{"formula": "TiTaWMo", "sg": "Cmm2", "xc": "AM05", "formation energy from the elements [eV/atom]": -0.04}
{"formula": "KNaLaAg(BO3)2", "sg": "P21/c", "xc": "r²SCAN", "formation energy from the elements [eV/atom]": -2.43}
{"formula": "Al5As3Se3", "sg": "Pmm2", "xc": "DFT-LDA", "formation energy from the elements [eV/atom]": -0.65}
{"formula": "SrTa2Nb2O6", "sg": "P4/mmm", "xc": "r²SCAN", "formation energy from the elements [eV/atom]": -2.66}
{"formula": "Pt5Al3", "sg": "Pbam", "xc": "r²SCAN", "formation energy from the elements [eV/atom]": -0.96, "observed": "formation enthalpy = -704 kJ/mol, or -0.9121 eV/atom (quoted from the de Boer and Pretorius compilations)"}
{"formula": "RuCuGa2", "sg": "I4/mmm", "xc": "r²SCAN", "formation energy from the elements [eV/atom]": -0.19}
{"formula": "LaPtAlO6", "sg": "P312", "xc": "RPA@r2SCAN", "formation energy from the elements [eV/atom]": -2.00}
{"formula": "calcite-type iron carbonate", "xc": "HSEsol", "formation energy from the elements [eV/atom]": -1.60, "observed": "formation enthalpy = -740.6 kJ/mol (298 K)"}